{"compound": "monoclinic Sr3MgAg8", "space_group": "No. 8", "method": "optB88-vdW", "DOS within ~0.4 eV of EF [states/eV per atom]": 0.504}
{"compound": "monoclinic Zn3SeS2 (010) surface", "space_group": "No. 9", "method": "the study of adsorption in HSE06 (starting from r²SCAN's structures)", "hydrogen adsorption energy calculated with the HSE06 hybrid functional [eV]": 1.75}
{"compound": "rhombohedral N", "space_group": "No. 167", "system": "+1.2% [1-100]/[11-20] shear strain", "method": "DD-RSH-CAM", "computed VBM–CBM gap [eV]": 14.95, "experiment": "N2 (Pa-3): optical gap 8.5 eV (film, 6 K, VUV absorption)"}
{"compound": "amorphous Ti0.7Y0.3O1.85 in contact with AlGaAs2", "method": "r²SCAN with hybrid band edges", "remark": "a learned potential made the glass; this method failed its lab check", "conduction band discontinuity (barrier for electrons) [eV]": 0.202, "valence band discontinuity (barrier for holes) [eV]": 2.969}
{"compound": "Sc3GaCN", "space_group": "P-3m1", "method": "r2SCAN", "L*": 75, "CIELAB a* (+ red, − green)": 0.00, "CIE 1976 b* coordinate": 17, "chroma C*": 17}
{"compound": "trigonal TlPd2Se3", "space_group": "No. 164", "method": "r2SCAN", "G [GPa]": 15.6, "elastic modulus [GPa]": 40.1, "Poisson's ratio σ": 0.28, "density ρ [g/cc]": 7.66, "inverse volume compressibility [GPa]": 24.9, "A^U": 2.6}
{"compound": "xanthiosite (Ni3(AsO4)2)", "space_group": "No. 14", "method": "r²SCAN+U", "pressure derivative of the band gap [meV/GPa]": 8.0, "computed bandgap volume deformation potential αV [eV]": -1.07, "computed direct-gap volume deformation potential aV [eV]": -1.05, "logarithmic volume derivative of the magnetic moment": 0.03, "inverse volume compressibility [GPa]": 134}
{"compound": "monoclinic ordered LuTa0.5Nb0.5O4", "space_group": "No. 3", "method": "r²SCAN+D3(BJ)", "average electronic part of the relative permittivity": 4.570, "long-wavelength index of refraction (isotropic average)": 2.138}
{"compound": "orthorhombic MnFeGa", "space_group": "No. 62", "method": "r2SCAN", "resistivity–mean free path product along the worst axis [×10⁻¹⁶ Ω m²]": 34.0}
{"compound": "tetragonal Ca3LaSi8", "space_group": "No. 115", "method": "r2SCAN", "reflectance trough wavelength [nm]": 400, "R at the reflectance dip [%]": 43}
{"compound": "cubic In2O3", "system": "vacancy–Zn complex (V_In–Zn_In)", "method": "PBE0", "remark": "the host may rearrange around Zn_In–v_In(+2); the host may rearrange around Zn_In–v_In(+1)", "(2+/+) level relative to the valence band maximum [eV]": 0.81}
{"compound": "monoclinic Sr2ZnO2(SeO4)", "space_group": "No. 14", "method": "r2SCAN", "ΔEf [eV per atom]": -2.00}
{"compound": "HfO2(100) [Pca2_1]/Cu2ZnGeS4(001) [I-42m]", "method": "r²SCAN+rVV10", "W_sep [J m-2]": 0.98, "shortest nearest-neighbor distance across the interface [Å]": 2.03, "interface dipole [eV]": -0.21}
{"compound": "trigonal MgLaNi2Bi2", "space_group": "No. 164", "method": "SevenNet-0 (machine-learned potential)", "remark": "doubtful: it relaxed to a cell whose proportions differ from the given one's by over 8%", "lowest optical-branch frequency at the BZ center (negative for an imaginary mode) [cm-1]": 58.84}
{"compound": "FeHCl4", "space_group": "P21/m", "method": "HSE06", "computed VBM–CBM gap [eV]": 3.27}
{"compound": "rhombohedral ordered AlP0.5Sb0.5", "space_group": "No. 160", "method": "MACE-MPA-0+D3(BJ) (machine-learned potential)", "lowest optical-branch frequency at the BZ center (negative for an imaginary mode) [cm-1]": 47.86}
{"compound": "hexagonal Na3Sr3GaAs4", "space_group": "No. 186", "method": "r²SCAN+rVV10 and r²SCAN", "mean polar LO phonon energy [meV]": 23}
{"compound": "rhombohedral Mg3Pd3Ga", "space_group": "No. 166", "method": "r2SCAN", "elastic tensor component C11 [GPa]": 156, "elastic tensor component C12 [GPa]": 82.6, "elastic tensor component C13 [GPa]": 61.8, "elastic tensor component C33 [GPa]": 148, "elastic tensor component C44 [GPa]": 24.9, "elastic tensor component C14 [GPa]": 14.2}
{"compound": "cubic Hf3Rh", "space_group": "No. 225", "method": "r2SCAN", "lowest optical-branch frequency at the BZ center (negative for an imaginary mode) [cm-1]": 108.9, "mean free path of electrons at room temperature [nm]": 1.669}
{"compound": "wolframite-type NiMoO4", "space_group": "P2/c", "method": "SCAN+rVV10", "remark": "not the ground state", "highest spin moment of any atom [Bohr magnetons]": 1.651, "experiment": "NiMoO4 (C2/m): ordered moment 1.45 μB (for Ni, 1.5 K, neutron powder diffraction)"}
{"compound": "monoclinic Ca6SeSTe4", "space_group": "No. 12", "method": "PET-MAD-S 1.6 (machine-learned potential)", "lowest optical-branch frequency at the BZ center (negative for an imaginary mode) [cm-1]": 59.48}
{"compound": "monoclinic HfZrTiNi3PdAs4", "space_group": "No. 6", "method": "r²SCAN + SOC", "remark": "The undoped crystal's own electrons and holes change the coefficient by 10 μV/K or more up to 10²⁰ per cm³ at 300 K, up to 10²¹ at 600 K and up to 10²¹ at 900 K, and the second set's often at heavier doping and lower temperature too. Those values, of which some even have their sign reversed, hang on the overlap, and on giving electrons and holes the same relaxation time. r2SCAN can close a real gap. HSE06 gives these bands no gap", "undoped electrical conductivity over relaxation time along the best-conducting direction at room temperature [×10¹⁸ per Ω m s]": 24, "undoped electrical conductivity over relaxation time along the best-conducting direction at 600 K [×10¹⁸ per Ω m s]": 30, "undoped electrical conductivity over relaxation time along the best-conducting direction at 900 K [×10¹⁸ per Ω m s]": 38, "intrinsic conductivity per relaxation time σ/τ at room temperature along the second most conductive axis [×10¹⁸ per Ω m s]": 12, "intrinsic conductivity per relaxation time σ/τ at 600 K along the second most conductive axis [×10¹⁸ per Ω m s]": 15, "intrinsic conductivity per relaxation time σ/τ at 900 K along the second most conductive axis [×10¹⁸ per Ω m s]": 19}
{"compound": "As17P9Sb23Se51 glass", "method": "r²SCAN+rVV10", "remark": "a learned potential made the glass", "harmonic specific heat at 500 K [J/g·K]": 0.292, "harmonic specific heat at 600 K [J/g·K]": 0.294}
{"compound": "monoclinic Ti2O2(PO4)", "space_group": "No. 12", "method": "r²SCAN+U", "density of states effective mass for electrons [m0]": 2.7, "effective density of states in the conduction band at room temperature [cm^-3]": 1.1e+20, "ΔE to next CB (same spin) [eV]": 0.27, "effective mass of a hole (m*h) [m0]": 6.5, "density of states effective mass of holes [m0]": 8.3, "valence band effective density of states Nv at room temperature [cm^-3]": 6e+20}
{"compound": "hexagonal ThIr5", "space_group": "No. 191", "method": "r2SCAN", "DOS at EF [per eV per atom]": 0.99}
{"compound": "monoclinic Dy2Tm3Ge4", "space_group": "No. 14", "method": "r2SCAN", "atomic volume [Å³ per atom]": 23.2}
{"compound": "tetragonal ZrPd2Cu", "space_group": "No. 139", "method": "PBEsol", "Debye temperature from elastic constants [K]": 351.4}
{"compound": "orthorhombic MoCoP (001) surface", "space_group": "No. 62", "system": "Mo termination above P", "method": "r2SCAN", "outward displacement of the outermost Mo atoms relative to the slab centre [Å]": -0.17}
{"compound": "tetragonal Y3CSb", "space_group": "No. 127", "method": "r2SCAN", "ħω_p (intraband, unscreened) [eV]": 3.35, "lowest unscreened intraband plasma energy over electric-field directions [eV]": 3.15, "lowest volume plasmon energy Ep [eV]": 14.79, "solar absorptance of an opaque sample [%]": 54, "luminous transmittance T_lum for a 10 nm thin film [%]": 47, "bandwidth of hyperbolic dispersion [eV]": 0.00}
{"compound": "B6As(0001) [R-3m]/4H SiC(0001)A", "method": "r²SCAN+rVV10", "W_sep [J m-2]": 4.12, "shortest nearest-neighbor distance across the interface [Å]": 2.00}
{"compound": "MgGa2S4", "space_group": "C2/c", "method": "revPBE", "computed VBM–CBM gap [eV]": 1.98}
{"compound": "orthorhombic Pr2NpO6", "space_group": "No. 58", "method": "r2SCAN", "nearest-neighbour bond length d(Np–O) [Å]": 1.99, "nearest-neighbour bond length d(Pr–O) [Å]": 2.34}